Calculated properties

When K2Ni(CO3)2·4H2O (P21/c) is calculated with r²SCAN+U+rVV10, the energy above the hull (EAH) is 0.0 meV atom⁻¹ and the calculated density is 2.43 g/cc.
When Cu5As (Cmmm) is calculated with r²SCAN with the coupling to phonons, the γ (r2SCAN) is 5.68 mJ/(mol K²).
When MgZn2Ga2O6 (R3m) is calculated with r2SCAN, the calculated density is 5.338 g/cc, the ⟨dNN⟩ is 1.948 Å, the lattice constant a is 3.191 Å, the lattice constant c is 41.32 Å and the average distance from the Ga site to the atoms in its nearest-neighbour shell is 1.997 Å.
When a film of MoSi2 (110) [I4/mmm] on AlInP2 (100) [P-4m2] [zincblende (110)] is calculated with r²SCAN+rVV10, the minimum atom–atom distance between film and substrate is 2.27 Å and the interfacial dipole is -0.606 eV.
When Y5Te2 (C2/c) is calculated with r²SCAN+rVV10, the Bader partial charge averaged over Y sites is 0.75 e and the Bader partial charge averaged over Te sites is -1.87 e.
We ran HSEsol on Ag2CuNTe4 (I-42m) and found that its D(E) averaged from about 0.4 eV below to about 0.4 eV above EF is 0.525 states/eV per atom.
We ran r²SCAN+rVV10 on K2MnS2 (Ibam) (at 300 kelvin) and found that its frequency below which phonons contribute 50% of κL in 100 nm grains is 54 cm^-1 and its frequency below which phonons contribute 90% of κL in 100 nm grains is 129 cm^-1.
When LiSnBr3 (Cmc21) is calculated with r²SCAN+rVV10, the formation enthalpy is -1.15 eV per atom.
When beta-PbO2 (P42/mnm) (+1.2% biaxial strain in the (100) plane) is calculated with PET-OMAD-S (machine-learned potential), the lowest zone-center optical phonon frequency (negative if imaginary) is 84.68 cm^-1.
Measurements on InSb (F-43m) find a thermal conductivity of 18 W/(m K) (1e+17 carriers per cm³, 273 K, n-type). Measurements on unstrained InSb (F-43m) find a thermal conductivity of 20 W/(m K) (300 K). We ran r2SCAN on zinc-blende InSb (F-43m) (+1.5% biaxial strain in the (111) plane) and found that its lowest zone-center optical phonon frequency (negative if imaginary) is 167.9 cm^-1, its average κL at 300 K is 14.84 W/(m K), its lattice thermal conductivity perpendicular to the c axis at 300 K is 14.63 W/(m K), its κL,c(300 K) is 15.25 W/(m K) and its lattice thermal conductivity (κxx + κyy + κzz)/3 at 300 K with one isotope per element is 14.93 W/(m K).
When the point defect H(i) in NaPbB5O9 (P21/c) is calculated with HSE06, the charge-state transition level (+/-) referenced to the VBM is 3.84 eV and the charge-state transition level (+/-) under the CBM is 2.10 eV.
When Ra2CrNbO6 (Fm-3m) is calculated with HSE06, the calculated minimum direct band gap is 3.74 eV and the calculated energy gap including spin-orbit interaction is 3.65 eV.
When the (Cd(In)–Mg(In)) defect complex in InP is calculated with HSE06 (remark: shallow levels aren't counted), the minimum stable charge is -2 e.
When Fddd RuAl2(111) on Pnma Ca2Ge(100), fit 3 is calculated with r²SCAN+rVV10 with HSE06 band edges, the VBM of RuAl2 relative to Ca2Ge is 0.638 eV and the CBM of RuAl2 relative to Ca2Ge is 0.537 eV.
When the point defect Mg(i) in tetragonal MgF2 (at the chemical potential limit most favorable to the defect) is calculated with r²SCAN with HSE06 band edges (remark: further charges may be stable), the formation energy in the +2 charge state with the Fermi level at the valence band maximum is -10.65 eV, the formation energy in the +1 charge state with the Fermi level at the valence band maximum is -2.44 eV and the formation energy in the 0 charge state with the Fermi level at the valence band maximum is 5.48 eV.
When Ca2LaP2 (R-3m) is calculated with rVV10, the formation enthalpy is -1.16 eV per atom.
We ran r²SCAN+rVV10 on Ba3OS2 (C2/c) and found that its zz component of the O electric-field-gradient tensor in its principal axis system is -1.22 ×10²¹ V/m², its EFG asymmetry parameter η at the O site is 0.76, its absolute value of eQV_zz/h at the oxygen nucleus is 0.752 MHz and its highest O NQR frequency is 0.207 MHz.
When Hf3N2O3 (Cmcm) (fixed Ti3N2O3 cell) is calculated with PBEsol, the calculated direct band gap is 3.201 eV.
When amorphous Ga19Si11Te51Se19 is calculated with r²SCAN with HSE06's shift (remark: a learned potential made the glass; this method failed a lab check: Tauc gap, between like materials), the calculated Tauc gap is 0.987 eV.
We ran r2SCAN on Zr3Cu3O (Fd-3m) and found that its L* value is 79, its a* is 2, its CIELAB yellow-blue coordinate b* is 10 and its chroma (C*ab) is 10.
When amorphous Sn37In31Si23Hf9 oxide is calculated with r²SCAN+rVV10 (remark: a learned potential made the glass), the dielectric constant (electronic part) is 3.78 and the static dielectric constant is 12.6.
We ran r²SCAN+rVV10 on I-42d CuInS2(110) on F-43m ZnSe(110) and found that its work of separation per unit interface area is 1.16 J m-2, its d_min across the interface is 2.32 Å and its interfacial dipole is 0.02 eV.
We ran r²SCAN+rVV10 on Cs3AgPb2Br9 (P-3m1) and found that its reflectance at 450 nm is 12 %, its reflectance at 550 nm is 9 %, its reflectance at 633 nm is 7 % and its reflectance at 650 nm is 7 %.
We ran r2SCAN on HfNb2Mn (Immm) and found that its elastic tensor component C11 is 304 GPa, its elastic tensor component C12 is 123 GPa, its elastic tensor component C13 is 98.4 GPa, its elastic tensor component C22 is 251 GPa, its elastic tensor component C23 is 141 GPa and its elastic tensor component C33 is 264 GPa.
When C16H12ClNO3 (P-1) is calculated with r²SCAN+rVV10 shifted to the HSE06 gap, the refractive index in the long-wavelength limit is 1.80, the clamped-ion dielectric permittivity ε(∞) is 3.25, the real part of the complex refractive index at 589 nm is 1.86, the long-wavelength Δn is 0.228, the birefringence at 589 nm is 0.265 and the Abbe no. is 19.
When Cs2ZrClBr5 (I4mm) is calculated with HSE06+BSE, the Eb^exc of the direct-exciton ground state is 1.345 eV, the first bright exciton energy EX is 2.868 eV and the n at 589 nm including e–h interaction is 2.081.
We ran vdW-DF2 on Al3Sn (Pm-3m) (remark: doubtful) and found that its average electron speed at the Fermi level is 10.15 10⁵ m/s.
When the (001) surface of Ba2MgO3 (C2/c) (18.7 Å film) is calculated with r²SCAN+D3(BJ), the surface EA is 1.04 eV.
When the point defect As(i) in AlAs is calculated with HSE06 (remark: further charges may be stable), the charge-state transition level (3+/+) referenced to the VBM is 0.14 eV, the charge-state transition level (3+/+) under the CBM is 1.96 eV, the charge-state transition level (+/-) referenced to the VBM is 1.11 eV and the charge-state transition level (+/-) under the CBM is 0.98 eV.
When ScPdLiAl (F-43m) (on the lattice of ScNiLiAl) is calculated with PBEsol, the D(E) averaged from about 0.2 eV below to about 0.2 eV above EF is 0.821 states/eV per atom, the average electron speed at the Fermi level is 2.882 10⁵ m/s, the G_VRH is 61.92 GPa, the polycrystalline Young's modulus (Hill) is 162.0 GPa, the elastic stiffness c11 is 195.9 GPa and the elastic stiffness c12 is 113.5 GPa.
When SrIrIn2 (Cmcm) is calculated with PET-OMat-S (machine-learned potential), the cell volume per atom is 24.9 A^3/atom.
We ran r²SCAN+rVV10 on TiV2Te6 (C2/m) and found that its magnetic moment is 0.35 μB/atom.